chalcopyrite MgSiP$_{2}$ | vdW-DF2 | lattice constant a: 5.776 angstrom | c lattice constant: 10.554 angstrom; vs experiment: a = 5.718 Å (chalcopyrite, 298 K)
LaLuCu$_{2}$O$_{2}$Se$_{2}$ (P4mm, no. 99), phosphorus on the selenium site (site 2 of 2), 1 in 8 | DFT (r2SCAN) | lattice constant a: 3.927 angstrom | c lattice constant: 8.771 angstrom | mean dopant-site bond length (CN = 4): 2.305 angstrom | atomic volume change ΔΩ/Ω$_{0}$: -0.326 %
intermetallic YZnAl (P6$_{3}$/mmc, no. 194) | DFT (r2SCAN) | lattice constant a: 4.426 angstrom | c lattice constant: 7.313 angstrom | density ρ: 4.853 g/cm³ | mean distance to the closest neighbouring atom: 2.751 angstrom
intermetallic Sc$_{2}$Co$_{3}$Al (P6$_{3}$/mmc, no. 194) | DFT-PBEsol | lattice constant a: 5.008 angstrom | c lattice constant: 7.548 angstrom | density ρ: 5.951 g/cm³ | mean distance to the closest neighbouring atom: 2.504 angstrom | smallest interatomic separation: 2.377 angstrom
scheelite-type HfGeO$_{4}$, +2.4% biaxial strain in the (001) plane | DFT (r2SCAN) | lattice constant a: 4.971 angstrom | c lattice constant: 10.32 angstrom | density ρ: 8.210 g/cm³ | mean distance to the closest neighbouring atom: 1.854 angstrom | minimum distance from Hf to its nearest neighbors: 2.178 angstrom | maximum first-shell Hf–neighbour separation r$_{max}$: 2.243 angstrom; vs experiment: unstrained HfGeO4 (I41/a): a = 4.862, c = 10.497 Å
cubic Cs$_{2}$SnBr$_{6}$ | DFT (LDA) | lattice constant a: 10.492 angstrom; vs experiment: a = 10.79 Å (J1_1 (K2PtCl6 type), diffraction)
Ni3Ti-type HfPd$_{3}$ | vdW-DF2 | lattice constant a: 5.819 angstrom | c lattice constant: 9.561 angstrom; vs experiment: a = 5.606, c = 9.211 Å (TiNi3 type)
Al2Se3 (Pna21), at 3 GPa | DFT (r2SCAN) | lattice constant a: 6.398 angstrom | lattice parameter b: 11.03 angstrom | c lattice constant: 11.79 angstrom | density ρ: 4.643 g/cm³ | mean distance to the closest neighbouring atom: 2.399 angstrom | minimum distance from Se to its nearest neighbors: 2.332 angstrom; vs experiment: Al2Se3 (defect wurtzite, P63mc) at ambient pressure: density 3.91 g/cm³
hafnium zirconium zinc nitride Hf$_{2}$Zr$_{16}$Zn$_{3}$N$_{3}$ (P1, no. 1), close pair | DFT (r2SCAN) | lattice constant a: 7.681 angstrom | lattice parameter b: 7.741 angstrom | c lattice constant: 8.886 angstrom | d$_{min}$(Hf–Hf): 2.904 angstrom
3R-CuGaO$_{2}$, rhenium on the gallium site, 25% Re | DFT (r2SCAN) | lattice constant a: 3.043 angstrom | c lattice constant: 17.07 angstrom | mean dopant-site bond length (CN = 6): 2.065 angstrom | atomic volume change ΔΩ/Ω$_{0}$: 4.851 %
sodium lithium iron phosphide NaLiFe$_{2}$P$_{2}$ (P4mm, no. 99), antimony on the phosphorus site (site 2 of 2), 1 in 8 | DFT (r2SCAN) | lattice constant a: 3.761 angstrom | c lattice constant: 6.489 angstrom | mean dopant-site bond length (CN = 4): 2.491 angstrom | atomic volume change ΔΩ/Ω$_{0}$: 3.196 %
Sr$_{4}$OCl$_{6}$ (P6$_{3}$mc, no. 186) | hybrid DFT (HSE06) | lattice constant a: 9.509 angstrom | c lattice constant: 7.265 angstrom; vs experiment: a = 9.44, c = 7.18 Å (hexagonal, X-ray diffraction)
WPd7Pt (Imm2) | DFT (r2SCAN) | lattice constant a: 3.930 angstrom | lattice parameter b: 8.272 angstrom | c lattice constant: 8.284 angstrom | density ρ: 13.86 g/cm³ | mean distance to the closest neighbouring atom: 2.689 angstrom
Pb₃SSeTe (P2₁/m), Se-site P (P_Se), 1 of 4 replaced | DFT (r2SCAN) | lattice constant a: 8.653 angstrom | lattice parameter b: 4.366 angstrom | c lattice constant: 10.89 angstrom | mean dopant-site bond length (CN = 4): 2.778 angstrom | atomic volume change ΔΩ/Ω$_{0}$: -2.173 %
intermetallic Sc$_{5}$ZrIn$_{4}$ (P4/mmm, no. 123) | DFT (r2SCAN) | lattice constant a: 3.346 angstrom | c lattice constant: 20.22 angstrom | density ρ: 5.686 g/cm³ | mean distance to the closest neighbouring atom: 3.103 angstrom | smallest interatomic separation: 3.090 angstrom
monoclinic Li$_{2}$ZrO$_{3}$ (C2/c, no. 15) | B3LYP | lattice constant a: 5.547 angstrom | lattice parameter b: 9.010 angstrom | c lattice constant: 5.522 angstrom | beta: 114.44 deg; vs experiment: a = 5.427, b = 9.031, c = 5.423 Å (powder X-ray diffraction, on the paper's own axes)
EuCdGeSe$_{4}$ (Ama2, no. 40) | r²SCAN+rVV10 | lattice constant a: 10.652 angstrom | lattice parameter b: 10.514 angstrom | c lattice constant: 6.694 angstrom; vs experiment: a = 10.752, b = 10.627, c = 6.674 Å (293 K, X-ray diffraction, on the paper's own axes)
2H-TaSe$_{2}$, copper on the tantalum site, 1 in 8 | r²SCAN+D3(BJ) | lattice constant a: 3.436 angstrom | c lattice constant: 13.02 angstrom | mean dopant-site bond length (CN = 6): 2.619 angstrom | atomic volume change ΔΩ/Ω$_{0}$: -0.217 %
In(OH)3 (R-3) | r²SCAN+D4 | lattice constant a: 11.290 angstrom | c lattice constant: 6.838 angstrom
SiSn (P3m1, no. 156), -0.75% biaxial strain in the (0001) plane | DFT (r2SCAN) | lattice constant a: 4.216 angstrom | c lattice constant: 34.88 angstrom | density ρ: 4.538 g/cm³ | mean distance to the closest neighbouring atom: 2.590 angstrom | minimum distance from Si to its nearest neighbors: 2.589 angstrom | maximum first-shell Si–neighbour separation r$_{max}$: 2.616 angstrom
iron iridium gallium germanide Fe$_{4}$Ir$_{2}$GaGe (P$\bar{4}$m2, no. 115), lead on the gallium site, 1 in 4 | DFT-PBEsol | lattice constant a: 4.149 angstrom | c lattice constant: 5.954 angstrom | mean dopant-site bond length (CN = 8): 2.653 angstrom | atomic volume change ΔΩ/Ω$_{0}$: 2.521 %
NiB (Cmcm) | DFT (LDA) | lattice constant a: 2.863 angstrom | lattice parameter b: 7.237 angstrom | c lattice constant: 2.946 angstrom; vs experiment: a = 2.93 Å (oC8, on the paper's own axes)
intermetallic Ti$_{2}$Ga (P6$_{3}$/mmc, no. 194) | BEEF-vdW | lattice constant a: 4.534 angstrom | c lattice constant: 5.467 angstrom; vs experiment: a = 4.51, c = 5.5 Å (Ni2In type, approximate composition, X-ray diffraction)
C$_{20}$H$_{20}$F$_{6}$O$_{4}$PS$_{12}$ (P$\bar{1}$, no. 2), at 0.5 GPa | r²SCAN+D3(BJ) | lattice constant a: 5.577 angstrom | lattice parameter b: 8.749 angstrom | density ρ: 1.990 g/cm³ | mean distance to the closest neighbouring atom: 1.325 angstrom | minimum distance from O to its nearest neighbors: 1.392 angstrom | maximum first-shell O–neighbour separation r$_{max}$: 1.440 angstrom; vs experiment: C20H20F6O4PS12 (P-1): a = 5.781, b = 9.22, c = 15.784 Å (single crystal, 293 K, single-crystal X-ray diffraction, on the paper's own axes)